DFT results

Task: estimate the r2SCAN+rVV10 result for La6P2NS3 in C2/m, #12.
Answer: N(EF) 0.36 per eV per atom

Task: estimate the r2SCAN result for the Bi_{Sb} defect in famatinite Cu3SbS4 (1 out of 4).
Answer: density of states N(E) averaged over approximately EF ± 0.4 eV 0.361 states/eV per atom

Task: estimate the HSE06 result for Ag2CdZn3Ga2S8 in P1, #1 (at p = 4 GPa).
Answer: calculated bandgap energy 2.85 eV

Task: estimate the G0W0 from r2SCAN (with r2SCAN's spin-orbit coupling added) result for pyrite-type RuS2.
Answer: calculated minimum direct band gap (G0W0+SOC) 1.53 eV and calculated energy difference between the lowest direct and fundamental quasiparticle gaps (G₀W₀ including spin–orbit coupling) 0.21 eV

Task: estimate the r2SCAN result for Tm3Ni6Si2 in Im-3m, #229.
Answer: imaginary dielectric function ε2 (interband only) at 3 eV 9.4 and imaginary dielectric function ε2 (interband only) at 5 eV 6.9

Task: estimate the HSE06 result for Gd2Mo4O15 in P-1, #2.
Answer: calculated smallest direct gap 3.84 eV

Task: estimate the HSE06 result for B2NOF7 in P1, #1.
Answer: calculated smallest direct gap 5.24 eV

Task: estimate the r2SCAN with HSE06 band edges result for the V_{Ta} defect in La2Ta3O8S2 in Pnnm, #58 (at (0, 0, 0.29) on a 4e lattice site) (remark: Its formation energy is below zero at every Fermi level, so either the crystal takes up this defect in bulk, or a competing phase that would limit it isn't listed).
Answer: number of unpaired electrons (q = +1) 0.00, number of unpaired electrons (q = 0) 1, number of unpaired electrons (q = -1) 0.00, number of unpaired electrons (q = -2) 1 and number of unpaired electrons (q = -3) 0.00

Task: estimate the r2SCAN result for La2YScS4 in P2/m.
Answer: La 5d orbital occupancy per atom 2.2, La 4f orbital occupancy per atom 0.2, occupied La 4f band centre relative to EF -2.44 eV, Y 4d orbital occupancy per atom 2.1, Sc 3d orbital occupancy per atom 1.8 and occupied Sc 3d band centre relative to EF -3.38 eV

Task: estimate the r2SCAN+rVV10 result for P-3m1 BaMg2Sb2(0001) on P63/m Ca5P3O12F(0001).
Answer: ideal work of separation 0.95 J/m², shortest distance across the interface 1.99 Å and interface dipole barrier 1.21 eV

Q: What does r2SCAN give for Ba4Au3Br in Cmmm, #65?
A: The color coordinate L* is 76, the CIELAB a* (+ red, − green) is 9, the yellowness (b*) is 74 and the chroma C* is 75.

Task: estimate the r2SCAN result for Sc2Zn3In3 in P-6m2, #187.
Answer: imaginary dielectric function ε2 (interband only) at 3 eV 17 and imaginary dielectric function ε2 (interband only) at 5 eV 8.3

Q: What does r2SCAN with HSE06 band edges give for the N_{Se} defect in BiRhSe in P2_13, #198 (under the most favorable growth conditions for the defect)?
A: The defect formation energy E^f for a mid-gap Fermi level is 3.87 eV.

Q: What does r2SCAN+rVV10 give for R32 Ni3S2(10-11) on P63/mmc BaAgP(10-10) (remark: this method failed a lab check: work of separation)?
A: The ideal work of separation is 0.842 J/m².

Q: What does PBEsol give for Hf2TaNbC4 in I4/mmm, #139?
A: The electron-phonon resistivity at 300 K is 17.6 μΩ-cm.

Task: estimate the r2SCAN+rVV10 result for AcIr2In2 in I4/mmm, #139.
Answer: magnetic moment 0.00 Bohr magnetons per atom

Task: estimate the r2SCAN result for Tl4CdPu3O12 in Im-3m, #229.
Answer: E above hull 93 meV atom⁻¹, cohesive energy Ec 4.65 eV/atom, mass density 9.81 g/cm3 and heat of formation with spin-orbit effects included -2.021 eV/atom

Q: What does MACE-MPA-0 (machine-learned potential) give for AlPtNi12Cu2 in I4/mmm, #139?
A: The isotropic shear modulus μ (Hill approximation) is 81.81 GPa, the Hill Young's modulus EH is 214.2 GPa, the highest Gamma-point phonon wavenumber of the calculated cell is 301.3 cm-1, the ΔE_mix vs. P4/mmm PtNi6Cu and P4/mmm AlNi6Cu is -1.185 meV atom⁻¹, the νH is 0.309 and the polycrystalline longitudinal elastic wave velocity vl is 5.573 km s⁻¹.

Task: estimate the r2SCAN with HSE06 band edges result for S on Al's site in AgAlSeS in Cc.
Answer: (+1/0) thermodynamic transition level above the valence band edge 0.58 eV, (+1/0) thermodynamic transition level below the conduction band edge 2.10 eV, (0/-1) thermodynamic transition level above the valence band edge 1.21 eV, (0/-1) thermodynamic transition level below the conduction band edge 1.48 eV, (-1/-2) thermodynamic transition level above the valence band edge 1.79 eV and (-1/-2) thermodynamic transition level below the conduction band edge 0.89 eV

Q: What does r2SCAN+rVV10 with HSE06 band edges give for TaN(10-10) (P-6m2)/RuS2(100) (Pa-3) (remark: this method failed a lab check: a barrier's change between two metals on one substrate)?
A: The Ec − EF at the interface is 0.614 eV and the EF − Ev at the interface is 1.13 eV.

Q: What does r2SCAN give for LiBe4P3 in R-3m?
A: The energy offset between the first and second valence bands is 0.00 eV.

Q: What does DD-RSH-CAM give for the Sn_{In} defect in Ca3InP3 in Pnma, #62 (remark: further charges may be stable)?
A: The (+1/-1) thermodynamic transition level above the valence band edge is 1.46 eV and the (+1/-1) thermodynamic transition level below the conduction band edge is 0.36 eV.

Q: What does r2SCAN give for CoIr5Ga4 in P4/mmm?
A: The N(EF) is 0.28 per eV per atom.

Task: estimate the r2SCAN+D3(BJ)-ATM result for Y2AlSi2 in Immm, #71.
Answer: volume per atom 20.1 Å3/atom
Experiment gives it a volume of 20.17 Å³/atom (diffraction).